rev-vdW-DF2 predicts that trigonal CaB₂F₈ in P3̄m1, No. 164 (remark: doubtful) has an atomic volume of 12.4 Å³ per atom. Experiment gives CaB2F8 (Pbca) a volume of 12.56 Å³/atom (diffraction). LDA predicts that hexagonal MoVS₂Se₂ in P6̄m2, No. 187 (remark: doubtful: it includes the strain energy of another functional's geometry) has a formation energy of -0.84 eV/atom. r²SCAN + SOC gives holes in Ag2GeS3 in Cc (remark: The undoped crystal's own electrons and holes change the coefficient by 10 μV/K or more up to 10¹⁹ per cm³ at 900 K, and the second set's often at heavier doping and lower temperature too. Those values, of which some even have their sign reversed, hang on the gap, and on giving electrons and holes the same relaxation time. r2SCAN usually makes a gap too narrow. HSE06 gives these bands a gap of 1.54 eV) a thermoelectric power (TEP) at 600 K with doping of 1e+18 per cubic centimetre of 731 uV/K, a thermoelectric power (TEP) at 600 K with doping of 1e+19 per cubic centimetre of 536 uV/K, a thermoelectric power (TEP) at 600 K with doping of 1e+20 per cubic centimetre of 339 uV/K and a thermoelectric power (TEP) at 600 K with doping of 1e+21 per cubic centimetre of 150 uV/K. r²SCAN predicts that orthorhombic SiS₂ in Pna2₁, No. 33 has a formation energy of -0.71 eV/atom. As measured, SiS2 (Ibam) has a formation enthalpy of -250.6 kJ/mol, or -0.8658 eV/atom (298 K). LDA gives orthorhombic Pd₂AuZn intermetallic in Cmmm, No. 65 a density of states within about 0.4 eV of the Fermi energy of 0.299 states/eV per atom. r²SCAN gives orthorhombic BaEuAu₂ intermetallic in Pmn2₁, No. 31 a Eu spin moment magnitude (with SOC) of 6.80 Bohr magnetons. r²SCAN+rVV10 shifted to the HSE06 gap gives monoclinic cesium yttrium scandium telluride Cs₂YScTe₄ in P2/m, No. 10 a static refractive index n(0) of 2.55, an ion-clamped dielectric constant of 6.49, a real refractive index (589 nm) of 2.96, a birefringence Δn at long wavelengths of 0.139, a birefringence value (Δn) at λ = 589 nm of 0.329 and an optical absorption edge at 1 μm⁻¹ (direct transitions only) of 2.38 eV. r²SCAN predicts that the 121Sb Mössbauer spectrum of tetragonal scandium platinum antimonide ScPt₅Sb in P4/mmm, No. 123 has a Sb IS vs. InSb of 2.67 mm/s, a quadrupole coupling eQV_zz at the Sb site of 0.17 mm/s, an electric field gradient (EFG) V_zz at antimony nuclei of -0.40 ×10²¹ V/m² and a η_Q(Sb) of 0.00. r²SCAN+U predicts that monoclinic sodium lead copper fluoride Na₂PbCuF₆ in P2₁/c, No. 14 has a number of 2p electrons per fluorine atom in filled states of 5.7 and a VBM-referenced center of mass of the occupied F 2p partial DOS of -3.03 eV. r²SCAN gives amorphous Co₀.₇₁Ta₀.₀₆B₀.₂₃ (remark: a learned potential made the glass) a constant-volume specific heat (harmonic approximation, 500 K) of 0.424 J g⁻¹ K⁻¹ and a constant-volume specific heat (harmonic approximation, 600 K) of 0.432 J g⁻¹ K⁻¹. r²SCAN gives hexagonal scandium nickel silicide ScNi₆Si₄ in P6̄m2, No. 187 an average interband contribution to Im(ε) in the 800–2500 nm range of 33. r²SCAN gives monoclinic Ca₂Si₅N₈ in P2₁, No. 4 an energy offset between the first and second valence bands of 0.00 eV. r²SCAN predicts that MoSi2 on Si(110), with segregated Sb has an energy per unit interface area of 1.82 J m⁻². r²SCAN+U shifted to the HSE06 gap predicts that hexagonal calcium manganese oxide CaMnO₃ in P6₃22, No. 182 has an optical absorption edge at 1 μm⁻¹ (direct transitions only) of 4.15 eV, a theoretical absorption threshold measured from the band-gap energy of 0.03 eV, an optical absorption edge at 10 μm⁻¹ (direct transitions only) of 4.54 eV, an α_direct at λ = 589 nm of 0.00 per μm and a theoretical maximum power conversion efficiency of a 0.5 μm thick solar cell from direct absorption of 0.0 %. HSE06 predicts that Ga on In's site next to Ti on In's site in bixbyite In2O3 in Ia-3 (remark: shallow levels aren't counted) has a maximum stable defect charge q of 2 e and a lowest stable charge state q_min of 1 e. r²SCAN predicts that TiFe2Zn in P4/mmm has a bare plasma frequency ω_pl of 4.56 eV, a r.m.s. Fermi speed of 4.31 ×10⁵ m/s, a ρλ of 11.2 ×10⁻¹⁶ Ω m², a smallest principal plasma frequency of 4.05 eV, a maximum plasma frequency of 5.44 eV and a ρ_0λ along the best axis of 8.38 ×10⁻¹⁶ Ω m². HSE06 gives tetragonal Sc₄RuNi intermetallic in I422, No. 97 (under 4 GPa) a theoretical E_gap of 0.00 eV. r²SCAN predicts that Sc2RhPtIn4 in Amm2 has a Re ε_r at 633 nm wavelength of -0.41 and an imaginary part of the dielectric function at 633 nm of 18. r²SCAN gives cubic strontium zirconium palladium oxide Sr₂ZrPdO₆ in Fm3̄m, No. 225 a mean high-frequency relative permittivity of 5.793, a direction-averaged n(0) of 2.407 and a signed birefringence (n_ε − n_ω) of 0.000. r²SCAN gives pyrite PtP₂ a cohesive energy with SOC of 4.77 eV/atom. PET-OMat-S+D3(BJ) (machine-learned potential) gives InSbSe in Cm a lowest zone-centre optic mode frequency (negative when imaginary) of 35.51 cm⁻¹. HSE06+D3(BJ) predicts that triclinic C₅H₃ClN₂O₂ in P1, No. 1 (under 2 GPa) has an atomic volume of 10.3 Å³ per atom. In experiments on C5H3ClN2O2 (P1) at ambient pressure, the volume is 11.50 Å³/atom (100 K, diffraction). r²SCAN with HSE06 band edges gives interstitial S in chalcopyrite CuAlS2 in I-42d (remark: further charges may be stable) an E(0/-) - E_VBM of 1.96 eV, an E_CBM - E(0/-) of 1.19 eV, an E(-/2-) - E_VBM of 2.41 eV and an E_CBM - E(-/2-) of 0.75 eV. a dielectric-dependent hybrid + SOC predicts that Ba0.5Sr0.5HfO3/BaZrO3 on BaZrO3(001) (remark: this method failed a lab check: barrier for electrons) has a conduction band offset (BaZrO₃ relative to Ba₀.₅Sr₀.₅HfO₃) of -0.649 eV.